Ti2AsPo2 in R-3m by DFT-r2SCAN → ρ(300 K) 62.4 μΩ-cm
B2 MgLa in Pm-3m, -1% uniaxial strain along [001] by DFT-r2SCAN → ρ(300 K) 60.7 μΩ-cm
PdAu in P-6m2 by DFT-r2SCAN → ρ(300 K) 5.7 μΩ-cm [measured: PdAu (alloy, Fm-3m): resistivity 23.53 μΩ cm (293 K, recommended value from a critical evaluation of measurements)]
L12 LaPd3 by DFT-PBEsol → ρ(300 K) 7.3 μΩ-cm
hexagonal MgB2, -0.5% uniaxial strain along [11-20] by DFT-r2SCAN → ρ(300 K) 6.5 μΩ-cm [measured: unstrained MgB2 (AlB2 type, P6/mmm): resistivity 10 μΩ cm (300 K, clean sample)]
L12 ScAl3 in Pm-3m, +2.4% biaxial strain in the (111) plane, other dimensions held by DFT-PBEsol → ρ(300 K) 8.3 μΩ-cm
anti-rutile Ti2N by DFT-PBEsol → ρ(300 K) 21.0 μΩ-cm
Mo2AsB in P-6m2 by DFT-PBEsol → ρ(300 K) 21.1 μΩ-cm
PaP in Fm-3m by DFT-PBEsol → ρ(300 K) 8.3 μΩ-cm
rock-salt TaC in Fm-3m by DFT-r2SCAN → ρ(300 K) 20.2 μΩ-cm [measured: resistivity 24 μΩ cm (cubic face-centered)]
Sc2BC2 in I4/mmm by DFT-r2SCAN → ρ(300 K) 20.2 μΩ-cm
BaCuZnAs2 in I-4m2 by DFT-PBEsol → ρ(300 K) 42.5 μΩ-cm
HfAl3 in Pm-3m, on the lattice of HfIr3 by DFT-r2SCAN → ρ(300 K) 6.1 μΩ-cm [measured: unstrained HfAl3 (I4/mmm): resistivity 16.8 μΩ cm (293 K)]
B2 YZn in Pm-3m, -1.5% uniaxial strain along [001] by DFT-PBEsol → ρ(300 K) 67.2 μΩ-cm [measured: unstrained YZn (β' (ordered beta-brass type), Pm-3m): resistivity 30 μΩ cm (single crystal, 298 K, approximate value)]
ThIrC in P4_2/mmc by DFT-r2SCAN → ρ(300 K) 19.9 μΩ-cm
NbCuRhAl in P4mm by DFT-PBEsol → ρ(300 K) 27.3 μΩ-cm
NiI in Fm-3m by DFT-PBEsol (remark: doubtful) → ρ(300 K) 14.9 μΩ-cm
B2 ScAg by DFT-r2SCAN → ρ(300 K) 19.0 μΩ-cm
RuNi in P4/mmm by DFT-r2SCAN → ρ(300 K) 10.7 μΩ-cm
TaRhCo2 in P4/mmm by DFT-PBEsol → ρ(300 K) 11.0 μΩ-cm
rock-salt YAs in Fm-3m by DFT-PBEsol → ρ(300 K) 20.0 μΩ-cm
Ca2Pd3Au in R-3m by DFT-r2SCAN → ρ(300 K) 12.4 μΩ-cm
Ti2RuOs in Fm-3m by DFT-PBEsol → ρ(300 K) 4.7 μΩ-cm
LaCu2Al2 in I4/mmm by DFT-r2SCAN → ρ(300 K) 19.4 μΩ-cm
Nb4Al2CN in P-3m1 by DFT-PBEsol → ρ(300 K) 29.5 μΩ-cm
Ti2VCN2 in I4/mmm by DFT-PBEsol → ρ(300 K) 24.7 μΩ-cm
Sc3HgO in Pm-3m by DFT-r2SCAN → ρ(300 K) 24.4 μΩ-cm
Zr2TaC3 in P-3m1 by DFT-PBEsol → ρ(300 K) 19.1 μΩ-cm
RhCu in P3m1 by DFT-PBEsol → ρ(300 K) 11.7 μΩ-cm
HfTiN2 in P4/mmm, 1 + 1 superlattice by DFT-PBEsol (remark: doubtful) → ρ(300 K) 19.2 μΩ-cm
Ni3Si in Pm-3m by DFT-PBEsol (remark: doubtful) → ρ(300 K) 36.2 μΩ-cm [measured: resistivity 90 μΩ cm (295 K, upper end of the range 80–90 quoted in a review's table)]
Pt2Si in I4/mmm, at 6 GPa by DFT-PBEsol → ρ(300 K) 3.9 μΩ-cm [measured: Pt2Si (I4/mmm): resistivity 35.2 μΩ cm (film, 295 K, four-point probe)]